Calculated properties

formula; symmetry; case; expt.; theory; remark; result
Ru5Hf4Si; P4/mmm; -; -; r2SCAN; -; enthalpy of formation -0.8 eV atom⁻¹
Pt2SnO6; C2/m; temperature: 300, mass of: Pt, mass: 55.0; -; Boltzmann equation in the hybrid HSE06, with Pt's mass set to 55; -; "HSE06 Boltzmann-transport mean phonon thermal conductivity at 300 K with mass substitution on one element 54.37 W/(m·K); lattice thermal conductivity along the most conductive direction at 300 K from the Boltzmann transport equation (HSE06, atomic mass of one element changed) 97.87 W/(m·K); smallest principal value of the HSE06 BTE lattice thermal conductivity tensor at 300 K with the mass of one element artificially altered 22.50 W/(m·K); lattice thermal conductivity anisotropy ratio κ_max/κ_min at 300 K (BTE, HSE06, one element's mass changed) 4.35; HSE06-BTE mean phonon thermal conductivity κph at 300 K with no isotope disorder and the mass of one element substituted 55.94 W/(m·K); phonon ⟨Γ/ω⟩ at 300 K (HSE06, BTE, modified mass for one element) 0.40 %"
RhMnLa2O6; C2/m; -; -; r2SCAN+U; -; "energy above the convex hull 20 meV/atom; calculated density 7.16 g cm⁻³"
PdCu2Br8; C2/m; -; -; r2SCAN+U+rVV10; -; calculated minimum vertical gap between the valence and conduction bands 0.39 eV
damiaoite (In2Pt); -; -; -; MS-B86bl; -; DOS within ~0.4 eV of EF 0.375 states/eV per atom
Pbam PbZrO3(100) on P41212 SiO2(100); -; -; -; r2SCAN+rVV10 with HSE06 band edges; -; "VBO (PbZrO3 relative to SiO2) 3.68 eV; CBO (PbZrO3 relative to SiO2) -0.34 eV"
C6H12N2NiO6; P21; -; -; r2SCAN+U+rVV10 shifted to the HSE06 gap; -; "static index of refraction (electronic only) 1.62; electronic part of the relative permittivity (εel) 2.62; n at 589 nm 1.63; optical anisotropy Δn in the long-wavelength limit 0.097; 589 nm birefringence 0.105; Vd 58"
alpha-Ca2P2O7; -; hole transport; -; HSE06 + spin-orbit coupling; The holes are so heavy that they may hop rather than move in bands, which the calculation assumes; "thermoelectric power at 600 K and a carrier density of 1e+18 cm⁻³ 809 μV/K; thermoelectric power at 600 K and a carrier density of 1e+19 cm⁻³ 610 μV/K; thermoelectric power at 600 K and a carrier density of 1e+20 cm⁻³ 412 μV/K; thermoelectric power at 600 K and a carrier density of 1e+21 cm⁻³ 212 μV/K"
C2/c NdB3O6(10-1) on I4/mmm SnF4(001); -; -; -; r2SCAN+rVV10; -; "W_sep 0.28 J/m²; shortest interfacial contact distance 2.59 Å; interface dipole -0.48 eV"
α-W2HoKO8; -; -; -; r2SCAN; 4f levels left out; "calculated minimum vertical gap between the valence and conduction bands 4.11 eV; calculated Eg (with SOC) 4.04 eV; calculated lowest direct energy gap with spin–orbit effects 4.06 eV"
Hg2GeO4; Fddd; -; a = 6.603, b = 10.596, c = 11.485 Å (on the paper's own axes); r2SCAN; -; "calculated density 8.602 g cm⁻³; mean nearest-neighbour distance 1.846 Å; unit cell dimension a 6.687 Å; b 10.81 Å; c-axis lattice parameter 11.49 Å; ⟨dNN⟩ (Hg site, 6-fold coordination) 2.497 Å"
ilmenite-type NbLiO3; -; gap: HSE06, wavelength: 589, thickness: 500; NbLiO3 (R3c): electronic permittivity = 4.5 (single crystal, at 1060 nm, square of refractive index at 1.06 um); r2SCAN with independent particles and HSE06's gap; -; "polarization-dependent absorption edge shift 0.12 eV; absorption coefficient at 589 nm 0.00 per μm; theoretical maximum solar cell efficiency for a film 500 nm thick 0.0 %; electronic contribution to the relative permittivity at the independent-particle level 4.24; Vd 31.9"
Al2AgCuTe4; P1; -; -; HSE06; -; calculated energy gap 0.8 eV
Nb5Sr3O15; C2/m; -; -; r2SCAN, from the Fermi surface; -; average plasma frequency ωp 2.57 eV
ZnY2SrO5; Pna21; -; -; r2SCAN+rVV10; -; "calculated density 5.71 g cm⁻³; signed distance to the hull of all other phases (positive above) 28 meV/atom; crystal binding energy relative to isolated atoms 6.16 eV atom⁻¹"
SrK2P4O12; I-4; -; -; r2SCAN; -; "ordinary refractive index 1.538; nc 1.518"
Zn2Pb2SbPAs2; P1; -; -; PET-OMAD-S (machine-learned potential); -; lowest optical-branch frequency at the BZ center (negative for an imaginary mode) 30.77 cm^-1
CaMg2ZnF8; Cmmm; holes; -; HSE06 + spin-orbit coupling; -; "thermoelectric power at 900 K and a carrier density of 1e+18 cm⁻³ 856 μV/K; thermoelectric power at 900 K and a carrier density of 1e+19 cm⁻³ 658 μV/K; thermoelectric power at 900 K and a carrier density of 1e+20 cm⁻³ 459 μV/K; thermoelectric power at 900 K and a carrier density of 1e+21 cm⁻³ 260 μV/K"
CoMnGe; P3m1; -; -; r2SCAN; -; "log-log slope of magnetic moment versus volume 0.98; bulk modulus (K) 125 GPa"
Ti2RbBr9; P2/c; Al substituting for Ti; -; HSE06; further charges may be stable; "(0/−1) defect level above the top of the valence band 0.80 eV; (0/−1) defect level below the bottom of the conduction band 1.89 eV"
Zn5V; Cmmm; -; -; PET-OMat-S (machine-learned potential); -; lowest optical-branch frequency at the BZ center (negative for an imaginary mode) 117.0 cm^-1
KIO4; I41/a; -; -; r2SCAN shifted to the HSE06 gap; -; "direct optical absorption onset E_onset at 1 μm⁻¹ 4.53 eV; calculated energy difference ΔE (absorption onset minus band gap) 0.09 eV; direct optical absorption onset E_onset at 10 μm⁻¹ 5.01 eV; coefficient of direct absorption for 589 nm light 0.00 per μm; ideal solar cell efficiency for a 0.5 μm thick absorber with direct absorption only 0.0 %"
cubic MgAg(110) on hexagonal Li3P(0001); -; -; -; r2SCAN+rVV10 with HSE06 band edges; this method failed a lab check: a barrier's change between two metals on one substrate; "barrier height ΦBn 0.18 eV; barrier height ΦBp 1.10 eV"
ZnRuLa; P-6m2; -; -; PBEsol; -; "DOS within ~0.2 eV of EF 0.635 states/eV per atom; isotropically averaged Drude plasma energy 3.377 eV; ħω_p,ab 3.472 eV; intraband plasma frequency ωp (E ∥ c) 3.179 eV; orientation-averaged ρλ product 16.85 10⁻¹⁶ Ω m²; basal-plane resistivity scaling figure of merit (ρ0λ) 16.57 10⁻¹⁶ Ω m²"
half-Heusler ZnNiSb; -; -; -; r2SCAN; -; "shear elastic modulus 43 GPa; Young's modulus E 114 GPa"
TlNaGeF6; F-43m; -; -; PET-MAD-S 1.6 (machine-learned potential); -; "modulus of rigidity (Hill average) 16.39 GPa; E_VRH 42.54 GPa; elastic modulus C11 61.15 GPa; elastic modulus C12 22.05 GPa; elastic modulus C44 14.57 GPa; isotropic Poisson ratio (VRH) 0.298"
ZrBa2S4; Pnma; -; -; r2SCAN+rVV10; -; enthalpy of formation -2.1 eV atom⁻¹
TiC5H5Cl3; P21/m; -; -; r2SCAN+rVV10; -; "Ti-site Vzz -0.22 ×10²¹ V/m²; electric field gradient asymmetry η at the titanium nucleus 0.56; Ti quadrupolar coupling magnitude 1.33 MHz; highest pure quadrupole resonance frequency of titanium 0.276 MHz"
V8Nb3Zr; P3m1; -; -; r2SCAN; -; "unscreened Drude plasma energy 2.63 eV; unscreened plasma energy (minimum over polarisation directions) 2.51 eV; energy of the lowest plasmon mode 10.19 eV; quasi-static Q_LSPR (−ε1/ε2) at 633 nm 0.02; absorptance averaged over the solar spectrum in the opaque limit 36 %; luminous transmittance T_lum for a 10 nm thin film 11 %"
Pb3Li14Cs2O14; Immm; -; -; r2SCAN; -; volume 11 Å³ per atom
Pd4Sr2P3; I-4m2; -; -; r2SCAN+rVV10; -; volume 19 Å³ per atom
fluorite-type HgF2(111)/hexagonal WSe2(0001) heterointerface; -; -; -; r2SCAN+rVV10 with HSE06 band edges; -; "VBO (HgF2 relative to WSe2) -2.41 eV; CBO (HgF2 relative to WSe2) -1.34 eV"